According to r2SCAN+SOC, InMo3Te3 (P6_3/m) (remark: The undoped crystal's own electrons and holes change the coefficient by 10 μV/K or more up to 10²⁰ per cm³ at 300 K, up to 10²⁰ at 600 K and up to 10²⁰ at 900 K, and the second set's often at heavier doping and lower temperature too. Those values, of which some even have their sign reversed, hang on the overlap, and on giving electrons and holes the same relaxation time. r2SCAN can close a real gap) has an intrinsic Seebeck coefficient at 300 K with DOS scattering of 25 uV/K, an intrinsic Seebeck coefficient at 600 K with DOS scattering of 18 uV/K and an intrinsic Seebeck coefficient at 900 K with DOS scattering of 17 uV/K.
At the r2SCAN+U and HSE06 level, Cu2NiO4 (I4_1/a) shows a highest LO frequency of the IR-active modes of 708 cm⁻¹.
According to r2SCAN with HSE06 band edges, the point defect S_i in ZnGa2S4 (zinc gallium sulfide) (P-42m) (at the allowed chemical potentials that minimize its formation energy) has an energy of formation for net charge +2 with the electron chemical potential at the VBM of 0.55 eV, an energy of formation for net charge +1 with the electron chemical potential at the VBM of 1.27 eV, an energy of formation for net charge 0 with the electron chemical potential at the VBM of 2.03 eV, an energy of formation for net charge -1 with the electron chemical potential at the VBM of 5.88 eV and an energy of formation for net charge -2 with the electron chemical potential at the VBM of 8.79 eV.
At the PET-OMAD-S (machine-learned potential) level, ordered Cd0.4Hg0.6S0.4Te0.6 (Imm2) (under 6 GPa pressure) shows an atomic volume of 22 Å³ per atom.
According to r²SCAN, InSn4Bi (C2/m) has a G of 7 GPa and an elastic modulus (E) of 19 GPa.
At the Eliashberg theory (on r2SCAN's linear response, with PBEsol's spin-orbit correction) level, D03 Ta3W (Fm-3m) shows a Sommerfeld coefficient γ (r2SCAN, SOC-corrected where applicable) of 15.63 mJ/(mol K²), a superconducting transition temperature from anisotropic Eliashberg theory in r2SCAN, including any correction for spin-orbit coupling of 3.1 K, a λep (r2SCAN, with any SOC correction) of 0.64, a superconducting critical temperature Tc (isotropic Migdal–Eliashberg, r2SCAN, with any spin–orbit coupling correction) of 3.0 K, a relative spread of the superconducting gap over the Fermi surface (r2SCAN, with any SOC correction) of 28 % and a r2SCAN London penetration depth λL in the clean limit, including any SOC correction of 31 nm.
At the r2SCAN+SOC level, the (101) surface of La2Sb (P4/nmm) (4.1 Å thick film) shows an electron work function of 2.7 eV.
According to HSE06, Nb8MoRh7 (Fmmm) (dopants on nearby sites) (remark: doubtful: it includes the strain energy of another functional's geometry) has a defect–defect interaction energy (negative if attractive) of -0.346 eV.
At the r²SCAN level, Y2NiSi3 (P6/mmm) shows a mean atoms-in-molecules (AIM) charge on Y of 1.69 e, a mean atoms-in-molecules (AIM) charge on Ni of -1.04 e and a mean atoms-in-molecules (AIM) charge on Si of -0.78 e.
At the r2SCAN+rVV10 and r2SCAN level, defect chalcopyrite zinc gallium telluride shows a position of the strongest infrared absorption band of 197 cm⁻¹, an integrated intensity of the strongest infrared absorption band of 275 km/mol, a sum of IR intensities of 1058 km/mol and a highest LO frequency of the IR-active modes of 226 cm⁻¹.
At the GGA-PBEsol level, Al2CrTeO8 (Cmmm) shows an electronic density of states near the Fermi level (within about 0.4 eV) of 0.176 states/eV per atom, a spin polarization near EF of 92.44 % and a max. atomic spin moment ms of 1.976 μ_B.
At the MACE-MPA-0 (machine-learned potential) level, Ruddlesden–Popper SRO327 (I4/mmm) ((110) biaxial strain, ε = -1%) shows an atomic volume of 13 Å³ per atom. When unstrained Sr3Ru2O7 (I4/mmm) is measured, the volume is 12.96 Å³/atom (diffraction).